Calculated properties

Tl₃NaF₆ (Fm-3m) by r2SCAN -> calculated minimum vertical band gap in the presence of SOC 3.98 eV
VTiB₄ (Immm) by r2SCAN -> magnetization M 0.00 μB per atom
BiCaLiCl₆ (P-31c) by r2SCAN+rVV10 -> formation energy relative to the convex hull 32 meV atom⁻¹, E_coh 3.51 eV/atom, ρ_calc 3.36 g/cm³, energy of formation including the spin-orbit interaction -1.873 eV/atom
MnZn₄O₅ (P3m1), at 300 K by r2SCAN+U -> κ_lat (a axis) 28 W m-1 K-1, κ_lat (b axis) 28 W m-1 K-1, κ_lat (c axis) 19 W m-1 K-1
Cs4(O2)6Br (Im-3) by r2SCAN -> formation energy relative to the convex hull 45 meV atom⁻¹, E_coh 2.96 eV/atom, ρ_calc 3.44 g/cm³
Sr₄GaCN₅ (100) (P2₁/c), N-terminated, with C beneath, from the bulk band edges by HSE06 -> conduction band minimum below the vacuum level 3.03 eV
stannite-type SnHgCu₂Se₄, -2% biaxial strain in the (001) plane by HSE06 -> calculated electronic band gap 0.32 eV; vs measured: unstrained SnHgCu2Se4 (tetragonal, I-42m): band gap = 0.17 eV
chalcopyrite magnesium silicon arsenide, +3% biaxial strain in the (001) plane by PBEsol -> E_strain 7.326 meV atom⁻¹, half-trace of the in-plane stress tensor (compression negative) 1.637 GPa
Re₄VN₃ (P6₃/mmc) by r2SCAN -> mean atomic volume 10.8 Å^3/atom
InZnTe (P3m1) by r2SCAN+rVV10 -> mean atomic volume 28.9 Å^3/atom
HgZn₂Mg₃S₆ (P3m1) by PET-OMat-S (machine-learned potential) -> bulk modulus B_0 58 GPa
Ag₃KTe₂ (C2/m) by r2SCAN+rVV10 (remark: elastically unstable) -> single-crystal elastic constant C11 62.1 GPa, single-crystal elastic constant C12 14.8 GPa, single-crystal elastic constant C13 23.4 GPa, single-crystal elastic constant C22 64.2 GPa, single-crystal elastic constant C23 22.6 GPa, single-crystal elastic constant C33 40.4 GPa
Pt₁₀LaSr (Pmmm) by r2SCAN -> single-crystal elastic constant C11 364 GPa, single-crystal elastic constant C12 132 GPa, single-crystal elastic constant C13 132 GPa, single-crystal elastic constant C22 262 GPa, single-crystal elastic constant C23 130 GPa, single-crystal elastic constant C33 265 GPa
Na2O (Fm-3m) by r2SCAN -> modulus of rigidity (G) 35 GPa, Young's modulus 86 GPa
Ca2NiPt2 (Immm) by r2SCAN -> partial DOS of Ca 3d states at E_F per eV and Ca atom 0.15, partial DOS of Ni 3d states at E_F per eV and Ni atom 0.74, partial DOS of Pt 5d states at E_F per eV and Pt atom 0.23
Zn₂Ag₂Y (I4/mmm) by PBEsol -> ΔE_f -0.24 eV/atom
rocksaline WMgN₂ by PBEsol -> lowest optical phonon frequency at Γ (imaginary shown as negative) 91.15 cm-1
Ag₂ZnSnS₄ (silver zinc tin sulfide) (Aem2) by PBEsol+D3(BJ) (remark: doubtful: it includes the strain energy of another functional's geometry) -> relative energy E_rel (reference: I-42m ordering) -3.576 meV atom⁻¹
rhombohedral bismuth ferrite (R3c), Ag_Bi defect, 1 in 6 by r2SCAN -> lattice parameter a 5.550 Å, length of lattice vector c 13.60 Å, average distance from the impurity site to the 6 nearest atoms 2.529 Å, relative change in mean atomic volume -3.356 %
Mg₂AsI₅Br₂ (P-1) by HSE06 -> calculated minimum vertical gap between the valence and conduction bands 3.26 eV, ρ_calc 3.94 g/cm³
MgSc₄ (I4/mmm) by r2SCAN -> real part ε_1 of the complex permittivity for 633 nm light -3.2, imaginary permittivity ε″ at 633 nm 15
copper diselenide (010)/hexagonal gallium nitride (11-20) stack by r2SCAN+rVV10 (remark: this method failed a lab check: work of separation) -> W_sep 0.800 J m⁻²
Mg4Ag3Sn (R-3m) by r2SCAN -> EFG V_zz (Sn) 3.12 ×10²¹ V/m², asymmetry parameter of the electric field gradient at Sn 0.00
CeTl₂O₂F₂ (I4/mmm) by r2SCAN -> formation energy relative to the convex hull 119 meV atom⁻¹, E_coh 4.78 eV/atom, ρ_calc 7.45 g/cm³, energy of formation including the spin-orbit interaction -2.499 eV/atom
C in place of Si at the interface of TiSi(001) on Si(111), 1.95×10¹⁴ per cm² by r2SCAN (remark: another sort of site lies lower; a lone dopant may differ; an idealized interface; this method failed its lab check) -> electron barrier height 0.22 eV, Schottky barrier height for holes 0.55 eV
MoInBaF₆ (P-3) by r2SCAN+U -> mean atomic volume 17.7 Å^3/atom
Nb₂Ba₄O₉ (10-14) (P6₃/m), terminated by 3 O, with NbO₂ beneath by r2SCAN -> surface energy 0.65 J m⁻²
ZnAgPdCa (R3m) by SOGGA -> ΔE_f -0.34 eV/atom
PtAs₂ (platinum diarsenide) (Pa-3) by r2SCAN-L -> ΔE_f -0.51 eV/atom; vs measured: formation enthalpy = -175.7 kJ/mol (powder, 298 K, torsion effusion decomposition pressures)
RbNbOBr4 (C2) by r2SCAN+rVV10 -> average self-force constant of Rb 33 N/m, average self-force constant of Nb 376 N/m, average self-force constant of O 243 N/m, average self-force constant of Br 73 N/m
SnGa₃Y₄ (Pmm2) by r2SCAN -> spin contribution to the total magnetic moment with SOC 1.22 μB per formula unit
Sn₃As₂Te₂S₄ (R-3m), electrons in the conduction band by r2SCAN + spin-orbit coupling (remark: The undoped crystal's own electrons and holes change the coefficient by 10 μV/K or more up to 10¹⁸ per cm³ at 300 K, up to 10¹⁹ at 600 K and up to 10²⁰ at 900 K, and the second set's often at heavier doping and lower temperature too. Those values, of which some even have their sign reversed, hang on the gap, and on giving electrons and holes the same relaxation time. r2SCAN usually makes a gap too narrow. HSE06 gives these bands a gap of 0.18 eV) -> thermopower at 300 K for a doping level of 1e+19 cm⁻³ -151 μV K⁻¹, thermopower at 300 K for a doping level of 1e+20 cm⁻³ -66 μV K⁻¹, thermopower at 300 K for a doping level of 1e+21 cm⁻³ -42 μV K⁻¹